Crystal & Symmetry & Case & Theory & Remark & Result & experimental value \\
\hline
wurtzite-derived Mg$_2$SbN$_3$ & - & $\mathrm{Al_{Mg}}$ & DFT-HSE06 & - & (+1/0) level relative to the valence band maximum 2.66 eV; (+1/0) level's depth below the conduction band minimum 0.04 eV & - \\
VS & P2/m & - & DFT-r2SCAN & the magnetic order is undecided & largest atom-resolved magnetic moment 2.28 μ_B; J$_s$ 0.00 T; unsigned degree of spin polarisation at E$_F$ 0.00 % & - \\
Mo$_4$CrTa & #10 & - & DFT-PBEsol & - & bulk elastic modulus 262 GPa & - \\
TiY$_3$Li$_3$Te$_8$ & #166 & - & r2SCAN+rVV10 & - & E$_{hull}$ 44 meV per atom; cohesive energy (E$_{coh}$) 4.20 eV/atom; density 5.15 g/cm3; SOC-corrected formation energy -1.340 eV/atom & - \\
Cu2ZnSnSe4 & I-42m & - & revPBE+D3 & - & V/N 22.5 Å³/atom & volume = 22.93 Å³/atom (diffraction) \\
La3Pd2B2N3 & I4/mmm & - & DFT-r2SCAN & - & mean Bader atomic volume of lanthanum 20.0 Å3; mean Bader atomic volume of palladium 16.7 Å3; mean Bader atomic volume of boron 6.1 Å3; mean Bader atomic volume of nitrogen 15.8 Å3 & - \\
Al$_{10}$MgO$_{16}$ & #8 & - & DFT-r2SCAN & - & shear modulus μ 111 GPa; E 282 GPa & - \\
La8Cu7O19 & C2/c & - & r2SCAN+U & - & E$_{hull}$ 27 meV per atom; density 6.95 g/cm3 & - \\
Ni3Cu2Zn2 & C2/m & - & DFT-r2SCAN & - & occupation n_3d per Ni atom 9.0; DOS-weighted average of E − E$_F$ over occupied Ni 3d states -1.66 eV; occupation n_3d per Cu atom 9.8; DOS-weighted average of E − E$_F$ over occupied Cu 3d states -3.23 eV; occupation n_3d per Zn atom 10; DOS-weighted average of E − E$_F$ over occupied Zn 3d states -7.66 eV & - \\
YCaRbCl$_6$ & #163 & - & r2SCAN+rVV10 & - & valence-band separation E$_{v1}$ − E$_{v2}$ 0.00 eV & - \\
ordered Sr$_{0.5}$Ca$_{0.5}$In$_2$O$_4$ & #216 & - & DFT-r2SCAN & - & lowest q = 0 optical phonon frequency ν$_{opt}$ (minus sign if imaginary) 95.27 cm⁻¹; mean electronic dielectric constant ε$_∞$ 3.754; orientationally averaged refractive index in the long-wavelength limit 1.938; birefringence Δn (n$_e$ − n$_o$) 0.000 & - \\
IrCrI$_6$ & #5 & - & r2SCAN+U+rVV10 & - & Curie point temperature 9.4 K; magnetic transition temperature (MFA) 16 K; paramagnetic Curie temperature θ$_p$ 16 K & - \\